| compound | symmetry | case | theory | remark | result | measured |
|---|---|---|---|---|---|---|
| SrP | P-62m, hexagonal | - | AMSET without the carriers' screening of phonons (r2SCAN's bands fitted to HSE06's, with spin-orbit coupling) | - | μp at 900 K from AMSET 6 cm²/Vs; p-type PF_max (AMSET, 900 K) 5.8 μW/(cm K²); thermoelectric power from AMSET for 10¹⁹ holes/cm³ at 900 K 437 uV/K; peak p-type ZT at 900 K with an assumed lattice thermal conductivity 0.42; μh (AMSET, 900 K, second-best axis) 4 cm²/Vs; Fröhlich scattering rate for holes in the pristine material at 900 K 366.8 per ps | - |
| KNbN2 | P3121 | - | r2SCAN | - | formation energy -0.90 eV/atom | - |
| Ti2Se9(1 0 -1) | P-1, triclinic | top layer Se, then Se and Se | r2SCAN+rVV10 | - | surface relaxation Δz of the outer Se atoms (relative to the slab center, outward positive) 0.02 Å | - |
| NbCoCuIn | F-43m, cubic | - | PBEsol | - | atomic volume 14.4 Å³/atom | - |
| Cs2AgLuF6 | Fm-3m, cubic | - | r2SCAN | - | atomic volume 19.2 Å³/atom | - |
| CeRhPO | P4/nmm, tetragonal | - | HSE06 | - | largest unsigned sphere-projected magnetic moment among cerium sites 0.89 Bohr magnetons; largest unsigned sphere-projected magnetic moment among rhodium sites 0.15 Bohr magnetons | - |
| MoAlB MAB phase | - | - | r2SCAN with spin–orbit coupling | The undoped crystal's own electrons and holes change the coefficient by 10 μV/K or more up to 10²¹ per cm³ at 300 K, up to 10²¹ at 600 K and up to 10²¹ at 900 K, and the second set's often at heavier doping and lower temperature too. Those values, of which some even have their sign reversed, hang on the overlap, and on giving electrons and holes the same relaxation time. r2SCAN can close a real gap. HSE06 gives these bands no gap | Seebeck coefficient at zero doping and T = 300 K -13 uV/K; Seebeck coefficient at zero doping and T = 600 K -18 uV/K; Seebeck coefficient at zero doping and T = 900 K -15 uV/K | - |
| Cs2Au2Se3 | C2/c | - | r2SCAN+rVV10 | - | Bader partial charge averaged over Cs sites 0.80 e; Bader partial charge averaged over Au sites -0.14 e; Bader partial charge averaged over Se sites -0.44 e | - |
| melt-quenched amorphous silicon magnesium oxynitride (Si0.79Mg0.21O1.583N0.138) | - | - | HSE06 | a learned potential made the glass | calculated bandgap with tail states 5.025 eV | - |
| Pt2Zn2Ga | P-3m1, trigonal | - | r2SCAN | - | occupation n_5d per Pt atom 9.2; centroid of the occupied Pt 5d PDOS (EF = 0) -3.58 eV; occupation n_3d per Zn atom 10; centroid of the occupied Zn 3d PDOS (EF = 0) -7.18 eV; occupation n_4s per Ga atom 1.3; centroid of the occupied Ga 4s PDOS (EF = 0) -7.11 eV | - |
| Mo3ReBe8 | P3m1 | - | r2SCAN | - | avg. Bader vol. (Mo) 16.9 Å^3; avg. Bader vol. (Re) 27.4 Å^3; avg. Bader vol. (Be) 5.0 Å^3 | - |
| Rb2MnCr2Se6 | C2/m | - | r2SCAN+rVV10 | - | conduction-band effective mass 1.00 m_0 | - |
| Ni2In-type europium dihydride | - | - | r2SCAN | - | wavelength of the dip in R(λ) 450 nm; reflectivity at the dip 11 % | - |
| wurtzite-derived magnesium germanium nitride | - | B-on-Ge substitution, on 1 of 8 sublattice sites | HSE06 | doubtful: the cell isn't fully relaxed | calculated largest eigenvalue gap in the neighborhood of the Fermi level 2.788 eV; calculated HOMO-LUMO energy gap ΔEHL 1.272 eV; net spin magnetisation per cell 1 Bohr magnetons; highest spin magnetic moment among all atomic sites 0.368 Bohr magnetons | MgGeN2 (Pna21): band gap 4.28 eV (film, optical transmittance) |
| BaSn2F6 | C2/c | - | r2SCAN | - | principal EFG component Vzz at the Ba site 7.99 ×10²¹ V/m²; EFG asymmetry (Ba) 0.76; Ba NQCC (absolute value) 45.6 MHz; position of the highest-frequency peak in the barium NQR spectrum 24.9 MHz; principal EFG component Vzz at the Sn site -25.4 ×10²¹ V/m²; EFG asymmetry (Sn) 0.08 | - |
| MnWO4 | C2/c | - | r2SCAN+U | - | shortest W–O distance 1.78 Å; shortest Mn–O distance 2.05 Å | - |
| ZrTa2C | Cmmm, orthorhombic | - | HSE06 | doubtful: it includes the strain energy of another functional's geometry | formation energy -0.53 eV/atom | - |
| Ag(XeF2)2(PF6) | I4/mcm | holes | HSE06 with spin–orbit coupling | - | maximum power factor per unit relaxation time (PF/τ) at 300 K 18 ×10¹⁰ W/(m K² s); maximum power factor per unit relaxation time (PF/τ) at 600 K 31 ×10¹⁰ W/(m K² s); maximum power factor per unit relaxation time (PF/τ) at 900 K 38 ×10¹⁰ W/(m K² s) | - |
| amorphous In44Ga30Zr26 oxide | - | - | r2SCAN+rVV10 | a learned potential made the glass; this method failed its lab check; its conductivities tend to be low | Allen-Feldman thermal conductivity at 300 K 0.866 W/m·K; heat diffusivity at 300 K 0.348 mm²/s | - |
| Y3Ir2Ge2 | Pbcm, orthorhombic | - | r2SCAN | - | total spin moment M_spin with spin–orbit coupling (SOC) 0.54 μB per formula unit | - |
| WC-type niobium mononitride | P-6m2, hexagonal | strained +2.25% in shear between [1-100] and [0001] | PBEsol+DMFT | - | largest long-lived d-shell local moment in the paramagnetic state 0.059 Bohr magnetons; instantaneous d-shell moment (maximum over sites) 1.567 Bohr magnetons | - |
| AgReO4 | I41/a | neutral O vacancy, O-rich | r2SCAN | - | energy of formation 3.84 eV | - |
| baddeleyite-type hafnium dioxide | - | S-on-O substitution next to a Sc-on-Hf substitution | PBE0 | S_O–Sc_Hf(+5) may not be converged; a level of S_O–Sc_Hf may be missing | transition level (5+/3+) above Ev 1.69 eV | - |
| BaSr4Ti5O15 | P4/mmm, tetragonal | - | HSE06 | - | calculated bandgap energy 3.29 eV | Ba0.2Sr0.8TiO3 (alloy, Pm-3m): smallest direct gap 3.63 eV (film, optical transmission) |
| C16H12N6S4Zn | P-1 | - | r2SCAN+rVV10 | - | E above hull 187 meV atom⁻¹; crystal binding energy relative to isolated atoms 5.01 eV/atom; volumetric mass density 1.70 g cm⁻³ | - |
| Sc5ZnIn4 | P4/mmm | - | r2SCAN | - | elastic constant C11 94.0 GPa; elastic constant C12 58.3 GPa; elastic constant C13 68.6 GPa; elastic constant C33 83.5 GPa; elastic constant C44 65.6 GPa; elastic constant C66 60.8 GPa | - |
| Pd2Ge3 | Pnma, orthorhombic | - | r2SCAN | - | lightness in the CIE L*a*b* color space 81; a* 0.00; colour coordinate b* 1; CIELAB chroma C* 1 | - |
| RbKPb2Sb2 | P3m1, trigonal | - | r2SCAN+rVV10 shifted to the HSE06 gap | - | calculated optical absorption onset relative to Eg 0.18 eV; E_onset (direct absorption, α = 10/μm) 1.51 eV; α at 589 nm (direct transitions only) 36 per μm; ideal solar conversion efficiency of a 0.5 micron thick PV cell without phonon-assisted absorption 17.7 % | - |
| TaPt2Se3Te3 | P3m1, trigonal | - | r2SCAN+D3(BJ) | - | calculated bandgap energy 0.00 eV | - |
| SrWO4 | P4/nbm | - | r2SCAN | - | highest polar LO phonon frequency 900 1/cm | - |
| BaAuScSe3 | P21/m | - | HSE06 with spin–orbit coupling | - | intrinsic σ/τ at 600 K 0.0013 ×10¹⁸ per Ω m s; intrinsic σ/τ at 900 K 0.034 ×10¹⁸ per Ω m s | - |
| VCoNiZn | F-43m, cubic | - | r2SCAN | - | avg. Bader vol. (V) 9.8 Å^3; avg. Bader vol. (Co) 12.7 Å^3; avg. Bader vol. (Ni) 12.9 Å^3; avg. Bader vol. (Zn) 11.4 Å^3 | - |